Calculated properties

* CoNi4Rh2Ir (P2/m): r2SCAN meta-GGA size of the spin moment per cobalt atom with spin-orbit interaction included 1.99 μB, size of the spin moment per rhodium atom with spin-orbit interaction included 0.60 μB, size of the spin moment per iridium atom with spin-orbit interaction included 0.60 μB, net μ_spin (SOC) 7.05 μB per formula unit
* LaY2Pd (P4/mmm): r2SCAN meta-GGA enthalpy of formation -0.4 eV/atom
* C40 MoSi2, +5.4% shear strain between [1-100] and [0001]: r2SCAN+D3(BJ) E_strain 19.28 meV atom⁻¹, shearing stress 8.712 GPa
* LuSc(BO3)2 (R-3): r2SCAN meta-GGA calculated bandgap 5.0 eV
* K2NiF4-type Ca2SiO4: M06-SX average volume per atom 11 Å³ per atom; vs lab value: Ca2SiO4 (P21/c): volume 12.37 Å³/atom (diffraction)
* I4/mmm Sr2TiO4(001) with a R3m BaTiO3(11-20) overlayer: r2SCAN+rVV10 work of separation (WoS) 0.73 J/m^2, shortest film–substrate distance 2.41 Å, interface dipole potential 1.02 eV
* α-FeSi2/ZnO(000-1): r2SCAN with HSE06 band edges (remark: this method failed its lab check) ΦBn 0.51 eV, ΦBp 1.99 eV
* La2VO5 (P-1): r2SCAN+U max. atomic moment 1.46 μB, μ0M 0.00 T
* Y2IrSi3 (P6_3/mmc): r2SCAN meta-GGA mean Bader atomic volume of yttrium 14.9 Å^3, mean Bader atomic volume of iridium 26.9 Å^3, mean Bader atomic volume of silicon 19.3 Å^3
* C8H15ClN2O (P-1): HSE06 hybrid DFT calculated bandgap 5.4 eV
* LaMn3Ti4O12 (Im-3): r2SCAN+U normalized volume derivative of the magnetic moment, (V/M)(dM/dV) 0.02, B 209 GPa
* corundum Al2O3, migration of the Ca_Al–V_Al pair, q=-4: r2SCAN meta-GGA (remark: 2 of the search's elastic bands or relaxations gave no result, which could hide a lower path; The guest and the vacancy have formal charges of one sign, so they may repel, and be kept together only by the definition; this method missed its lab check) migration energy barrier Em within the (0 0 1) plane 2.55 eV
* MgPuCl6 (C2/m): r2SCAN+rVV10 enthalpy of formation -2.1 eV/atom
* SnTa3(PO4)6 (R3): PBEsol+U largest longitudinal piezoelectric stress constant 0.49 C/m², maximum longitudinal piezoelectric strain constant 5.9 pC/N, max. shear d coefficient 14.6 pC/N, magnitude of the piezoelectric charge constant under hydrostatic pressure 0.8 pC/N, max. longitudinal piezo voltage constant g 58.6 mV m/N, (k_t²)_max 1.6 %
* Y2Te4O11 (C2/c), electrons in the conduction band: HSE06 + SOC Seebeck coefficient at room temperature and a carrier concentration of 1e+18 cm⁻³ -673 μV K⁻¹, Seebeck coefficient at room temperature and a carrier concentration of 1e+19 cm⁻³ -475 μV K⁻¹, Seebeck coefficient at room temperature and a carrier concentration of 1e+20 cm⁻³ -280 μV K⁻¹, Seebeck coefficient at room temperature and a carrier concentration of 1e+21 cm⁻³ -101 μV K⁻¹
* Li4SnSiO6 (C2): r2SCAN meta-GGA calculated direct band gap 5.25 eV, bandgap calculated with spin–orbit coupling (SOC) 5.01 eV
* ScHf4Ti (Amm2), -2.4% biaxial strain in the (100) plane: PET-OMat-S (machine-learned potential) wavenumber of the lowest-lying optical phonon at the Brillouin zone centre (negative if imaginary) 83.37 cm^-1
* As4O2S2TeSe (Cm): r2SCAN+D3(BJ) density ρ 4.780 g/cm3, nearest-neighbor distance averaged over all atoms 2.123 Å, lattice parameter a 10.92 Å, lattice constant b 3.943 Å, c-axis lattice parameter 9.911 Å, lattice angle β of the conventional cell 101.4 deg
* P2_1/c Sr2B2O5(100) with a Pmmn Ag3Sn(100) overlayer: r2SCAN+rVV10 shortest film–substrate distance 2.36 Å, interface dipole potential 2.11 eV
* V2Ru3Zn(100) slab (P4/mmm), terminated by a half-occupied layer of Ru, with V2Zn beneath: r2SCAN meta-GGA vertical relaxation of surface ruthenium (negative towards the centre of the slab) -0.20 Å
* Ba7Zr(BO3)6 (R-3), Ho substitutional on Ba (Ho_Ba), site 3a at 0 0 0, in the growth that favours it most: r2SCAN with HSE06 band edges (remark: further charges may be stable) formation energy in the +1 charge state with the Fermi level at the valence band maximum -3.74 eV
* LiSbP4O12 (C2/c): r2SCAN meta-GGA principal component of the electric field gradient at the lithium site 0.179 ×10²¹ V/m², asymmetry parameter of the electric field gradient at Li 0.09, absolute value of the nuclear quadrupole coupling constant of lithium 0.173 MHz, maximum lithium nuclear quadrupole resonance (NQR) frequency 0.087 MHz, principal component of the electric field gradient at the antimony site -7.83 ×10²¹ V/m², asymmetry parameter of the electric field gradient at Sb 0.73
* Ni2Fe3W(PO4)6 (R3): r2SCAN+U principal component of the electric field gradient at the tungsten site -34.3 ×10²¹ V/m², asymmetry parameter of the electric field gradient at W 0.00
* Ag3AuSeS (I2_13): r2SCAN meta-GGA energy above the ground-state hull 5 meV atom⁻¹, cohesive energy per atom 3.06 eV/atom, density ρ 8.64 g/cm3, formation energy with SOC -0.131 eV/atom